First-principles data

r2SCAN+U gives TlRuO4 (P-1) a largest atom-resolved magnetic moment of 1.41 Bohr magnetons, a saturation magnetisation μ_0M_s of 0.00 T and an energy change from FM to the most stable non-FM ordering of -154 meV per magnetic atom.
r2SCAN meta-GGA gives RhPt2Zn (Cmmm, no. 65) an elastic constant C11 of 365 GPa, an elastic constant C12 of 216 GPa, an elastic constant C13 of 137 GPa, an elastic constant C22 of 327 GPa, an elastic constant C23 of 170 GPa and an elastic constant C33 of 422 GPa.
r2SCAN+rVV10 gives Sr3AlAs3 (Cmce, no. 64) (at 300 K) a frequency at 50% cumulative lattice thermal conductivity for 100 nm grains of 45 1/cm and a frequency at 90% cumulative lattice thermal conductivity for 100 nm grains of 114 1/cm.
r2SCAN+rVV10 predicts that ordered LaSbTe0.5S0.5 (P4mm, no. 99) has an interband ε2 at 0.5 eV of 1.3, an interband ε2 at 0.75 eV of 1.1, an interband ε2 at 1 eV of 13, an interband ε2 at 1.25 eV of 10, an interband ε2 at 1.5 eV of 5.2 and an interband ε2 at 2 eV of 3.8.
r2SCAN+U predicts that Ti3V2O9 (C2/c, no. 15) (at 300 K) has a size of cubic forces relative to harmonic forces in per cent for classical thermal motion of 15, a percentage contribution of four-phonon processes to the scattering of heat-carrying phonons of 7 and a wave-like tunneling share of κL in percent of 15.
r2SCAN+rVV10 gives K2SrMgCl6 (P21/c, no. 14) a V/N of 27.2 A^3/atom.
r2SCAN meta-GGA predicts that Sr2Pd4Zn5 (Fmmm) has an interband ε2 at 3 eV of 6.9 and an interband ε2 at 5 eV of 4.1.
PET-MAD-S 1.6+D3(BJ) (machine-learned potential) predicts that hexagonal La2O3 (P-3m1) (-0.75% uniaxial strain along [1-100]) has a V/N of 16.1 A^3/atom. Experiment gives unstrained La2O3 (Ia-3) a volume of 18.62 Å³/atom (diffraction).
r2SCAN+rVV10 predicts that Cu5Sc3Se7 (P3, no. 143) has a heat of formation of -1.03 eV/atom.
r2SCAN meta-GGA gives TiNb4C4 (I4/m, no. 87) a G-modulus of 152 GPa and an E of 375 GPa.
r2SCAN meta-GGA predicts that CoAsP (P21/c, no. 14) has a calculated band-gap energy of 0.56 eV.
r2SCAN+rVV10 gives Nb3VO10 (Pm, no. 6) (remark: doubtful: it includes the strain energy of another functional's geometry) a mixing energy relative to V2O5 and Nb2O5 in the Pmmn structure of 12.43 meV/atom.
r2SCAN+SOC gives a sodium-for-tantalum substitution (Na_Ta) in tantalum heminitride (Ta2N) (P-31m, no. 162) (1 in 18) a DOS within ~0.4 eV of EF of 0.300 states/eV per atom.
r2SCAN meta-GGA predicts that LaMg2Ni2 (I4/mmm, no. 139) has an electric field gradient (EFG) Vzz at lanthanum nuclei of 6.81 ×10²¹ V/m², a ηQ(La) of 0.00, an unsigned quadrupole coupling constant (QCC) of La of 33.9 MHz, a maximum lanthanum nuclear quadrupole resonance (NQR) frequency of 7.27 MHz, an electric field gradient (EFG) Vzz at magnesium nuclei of -0.15 ×10²¹ V/m² and a ηQ(Mg) of 0.00.
PET-MAD-S 1.6 (machine-learned potential) predicts that Ca2Ir3Rh (R-3m, no. 166) has a heat of formation of -0.51 eV/atom.
r2SCAN meta-GGA predicts that monazite-type yttrium(III) phosphate (at 600 K) has a frequency at 50% cumulative lattice thermal conductivity for 100 nm grains of 85 1/cm and a frequency at 90% cumulative lattice thermal conductivity for 100 nm grains of 558 1/cm.
HSE06 hybrid DFT gives Sc2Mn2Ni3Ru (Fmmm, no. 69) a DOS within ~0.2 eV of EF of 0.142 states/eV per atom, a DOS spin polarization near EF of 67.16 % and a largest local magnetic moment (spin contribution) of 4.200 Bohr magnetons.
r2SCAN + SOC gives p-type conduction in SrSF (Cmce, no. 64) a thermoelectric power (TEP) at 900 K with doping of 1e+18 per cubic centimetre of 650 uV/K, a thermoelectric power (TEP) at 900 K with doping of 1e+19 per cubic centimetre of 452 uV/K, a thermoelectric power (TEP) at 900 K with doping of 1e+20 per cubic centimetre of 254 uV/K and a thermoelectric power (TEP) at 900 K with doping of 1e+21 per cubic centimetre of 71 uV/K.
r2SCAN meta-GGA gives Co2CuSnGe (Pmma, no. 51) a number of electrons in occupied 5p states per Sn atom of 2.8, an occupied Sn 5p band center relative to the Fermi level of -4.10 eV, a number of electrons in occupied 4s states per Ge atom of 1.5, an occupied Ge 4s band center relative to the Fermi level of -9.34 eV, a number of electrons in occupied 4p states per Ge atom of 3.0 and an occupied Ge 4p band center relative to the Fermi level of -4.11 eV.
r2SCAN meta-GGA predicts that Sc5NiIn2 (Pbam) has a Sc 3d partial density of states at the Fermi level per eV per Sc atom of 0.79, a Ni 3d partial density of states at the Fermi level per eV per Ni atom of 0.43, an In 5s partial density of states at the Fermi level per eV per In atom of 0.013 and an In 5p partial density of states at the Fermi level per eV per In atom of 0.32.
r2SCAN meta-GGA predicts that Ca8Sb4H2O (I4/mmm, no. 139) has a number of electrons in occupied 1s states per H atom of 1.7 and an occupied H 1s band center relative to the valence band maximum of -4.27 eV.
r2SCAN meta-GGA gives a neutral B vacancy in BaBAsO5 (P3121) (B-rich) a defect formation enthalpy ΔHf of 8.81 eV.
r2SCAN meta-GGA gives CeNiGa2 (Cmmm, no. 65) an electric field gradient (EFG) Vzz at nickel nuclei of -3.25 ×10²¹ V/m², a ηQ(Ni) of 0.16, an unsigned quadrupole coupling constant (QCC) of Ni of 12.7 MHz and a maximum nickel nuclear quadrupole resonance (NQR) frequency of 6.39 MHz.
r2SCAN meta-GGA predicts that Co5AlSi2 (Pbam, no. 55) has a heat of formation of -0.30 eV/atom.
r2SCAN meta-GGA predicts that Y2Mn12GaGe11 (P6mm, no. 183) has a plasma frequency ωp of 2.18 eV, an rms band velocity at the Fermi level of 2.91 ×10⁵ m/s, a ρ0λ product of 31.8 ×10⁻¹⁶ Ω m², a minimum plasma energy ħω_p of 1.25 eV, a maximum plasma energy ħω_p of 2.52 eV and a best-axis ρλ of 24.0 ×10⁻¹⁶ Ω m².
r2SCAN with HSE06 band edges predicts that WSi2 on AlGaN2(0001) (remark: this method failed its lab check) has a Schottky barrier Φn of 1.93 eV and a Schottky barrier Φp of 2.25 eV.
r2SCAN meta-GGA predicts that CuAu4Ge (C2/m, no. 12) has an electric field gradient (EFG) Vzz at copper nuclei of -2.27 ×10²¹ V/m², a ηQ(Cu) of 0.91, an unsigned quadrupole coupling constant (QCC) of Cu of 12.1 MHz, a maximum copper nuclear quadrupole resonance (NQR) frequency of 6.82 MHz, an electric field gradient (EFG) Vzz at germanium nuclei of 7.05 ×10²¹ V/m² and a ηQ(Ge) of 0.37.
r2SCAN meta-GGA predicts that Ca2LaAu2 (P21/m, no. 11) has a (ρλ)_max (worst transport axis) of 38.6 ×10⁻¹⁶ Ω m².
r2SCAN+rVV10 gives KSnSbTe3 (P21/m, no. 11) an electric field gradient (EFG) Vzz at antimony nuclei of -2.78 ×10²¹ V/m², a ηQ(Sb) of 0.69, an unsigned quadrupole coupling constant (QCC) of Sb of 36.5 MHz and a maximum antimony nuclear quadrupole resonance (NQR) frequency of 10.2 MHz.
r2SCAN meta-GGA gives Sc4CoRh3 (Pmmm, no. 47) an elastic constant C44 of 63.5 GPa, an elastic constant C55 of 59.9 GPa and an elastic constant C66 of 60.3 GPa.
r2SCAN+U gives h-indium manganite (P63cm, no. 185) (at 300 K) a lattice thermal conductivity of 5.9 W/(m·K), a κ_lat without phonon-isotope scattering of 5.9 W/(m·K), a lattice thermal conductivity at a grain size of 100 nm of 4.0 W/(m·K), a phonon thermal diffusivity of 2.1 mm²/s, an isochoric volumetric heat capacity of 2.79 MJ/(m³ K) and a heat-capacity-weighted anharmonic linewidth-to-frequency ratio in percent of 2.8.
r2SCAN meta-GGA gives Rb4PuO5 (I4, no. 79) an energy above hull (E_hull) of 20 meV/atom, a cohesive energy of the solid of 4.16 eV/atom, a crystal density of 5.29 g/cc and a spin-orbit-corrected formation energy per atom of -2.167 eV/atom.